SiGe (P-6m2) by DFT (PBEsol) → bulk modulus 82 GPa
ordered Ga₀.₅Al₀.₅Sb (P4̄m2) by DFT (PBEsol) → bulk modulus 53 GPa
fcc Al, at 2.5 gigapascals by PET-OMAD-S (machine-learned potential) → bulk modulus 88 GPa; vs experiment: Al (Fm-3m) at ambient pressure: bulk modulus = 75.5 GPa (293 K, 99.99% purity)
PtTl₂ (I4/mcm) by r2SCAN meta-GGA → bulk modulus 66 GPa
CaMgS2 (P4/mmm) by DFT (PBEsol) → bulk modulus 68 GPa
CeFe₂P₂ (I4/mmm) by r2SCAN meta-GGA → bulk modulus 89 GPa
zinc-blende AlP (F-43m), +2.4% uniaxial strain along [001] by DFT (PBEsol) → bulk modulus 84 GPa; vs experiment: unstrained AlP (F-43m): bulk modulus = 95 GPa
WRhB (Pnma) by DFT (PBE) → bulk modulus 314 GPa
V (Im-3m) by DFT (PBEsol) → bulk modulus 197 GPa; vs experiment: bulk modulus = 158 GPa
w-InN by rev-vdW-DF2 → bulk modulus 123 GPa; vs experiment: bulk modulus = 126 GPa (wurtzite)
ScAu2 (I4/mmm) by PET-OMAD-S (machine-learned potential) → bulk modulus 129 GPa
NaSnP (P6₃mc) by DFT (PBEsol) → bulk modulus 33 GPa
calcite-type ScBO3 (R-3c) by MACE-MPA-0 (machine-learned potential) → bulk modulus 150 GPa; vs experiment: bulk modulus = 166 GPa (synchrotron powder XRD in a diamond anvil cell at room temperature)
ordered In₀.₅Al₀.₅P (P3m1), (0001) biaxial strain, ε = +1.6% by DFT (PBEsol) → bulk modulus 68 GPa
calcite-type InBO₃ by r2SCAN meta-GGA → bulk modulus 174 GPa; vs experiment: bulk modulus = 158 GPa (synchrotron powder XRD in a diamond anvil cell at room temperature)
LiAl (Fd3̄m), fixed LiZn cell by r2SCAN meta-GGA → bulk modulus 78 GPa